- Y8CN3 (space group R-3m, rhombohedral), compare: mixture: LDA volume in LDA 20.15 Å³ per atom, formation energy in LDA -1.091 eV per atom, largest moment on an atom in LDA 0.00 μB
- FeB2 (space group Pmmn), compare: mixture: LDA volume in LDA 7.31 Å³ per atom, formation energy in LDA -0.330 eV per atom, largest moment on an atom in LDA 0.00 μB [lab value: FeB2 (P6/mmm): volume 8.12 Å³/atom (diffraction)]